Compound, Symmetry, Case, Method, Remark, Result, experiment
Ag4PdSc5, #123, -, r2SCAN meta-GGA, -, permittivity at 633 nm (ε1) -2.7; permittivity at 633 nm (ε2) 6.3, -
Cr2WNb, #225, -, r2SCAN meta-GGA, -, shear modulus 92.9 GPa; Young's modulus 247 GPa; Poisson ratio 0.33; density 11.2 g/cm³; hydrostatic bulk modulus 239 GPa; universal anisotropy index 0.86, -
C6H16Cl2N2, P21/c, -, r2SCAN+rVV10, -, volume 9.1 Å³/atom, "volume = 9.43 Å³/atom (293 K, diffraction)"
YSiTe3, P-31m, "sheet, 3 layers", rVV10, -, cleavage energy 0.35 J/m2, -
OsScNa2O6, #12, -, r2SCAN meta-GGA, -, states at Fermi level with spin-orbit coupling 0.28 per eV per atom; cohesive energy with spin-orbit coupling 5.17 eV/atom, -
Pd2SrBa, #38, -, r2SCAN meta-GGA, -, bulk modulus 38 GPa, -
AuPdBa3, #38, -, r2SCAN meta-GGA, -, calculated band gap 0.00 eV, -
hexagonal MgB2 (10-11) on a cubic Y2O3 (110) substrate, -, -, r2SCAN+rVV10, this method failed a lab check: work of separation, work of separation 1.31 J/m², -
SrMg2Ni9, R-3m, -, r2SCAN + spin-orbit coupling, -, magnetic anisotropy constant 0.28 MJ/m³; magnetic anisotropy energy 0.031 meV per magnetic atom; magnetic anisotropy field 2.5 T; magnetic hardness parameter 2.15; bound on the energy product 15 kJ/m³; spin magnetisation 0.27 T, -
SnU, #141, -, r2SCAN meta-GGA, doubtful: the cell isn't fully relaxed, volume 26.5 Å³/atom, -
PtCoLa2N, #123, -, r2SCAN meta-GGA, -, interband ε2 (3 eV) 9.7; interband ε2 (5 eV) 8.8, -
HfTiSi4, Amm2, -, r2SCAN meta-GGA, -, shear modulus 108 GPa; Young's modulus 256 GPa, -
Fe5MnHf6, #71, -, r2SCAN meta-GGA, -, interband ε2 (3 eV) 24; interband ε2 (5 eV) 11, -
Co2AlSi, -, "(110) film, about 8 Å thick (on the ordered crystal's own axes), with In for the outermost Al", HISS, -, density of states within about 0.2 eV of the Fermi level 0.268 states/eV per atom; largest spin moment on one atom 1.236 μB, -
thortveitite (Sc2Si2O7), -, antisite Sc on the Si sublattice, HSE06 hybrid DFT, -, transition level above valence band (+1/0) 0.43 eV; transition level below conduction band (+1/0) 5.96 eV; transition level above valence band (0/-1) 1.11 eV; transition level below conduction band (0/-1) 5.28 eV, -
cubic ZrN (100) on a monoclinic LuNbO4 (010) substrate, -, -, r2SCAN+rVV10, -, shortest distance across 2.13 Å; interface dipole -2.03 eV, -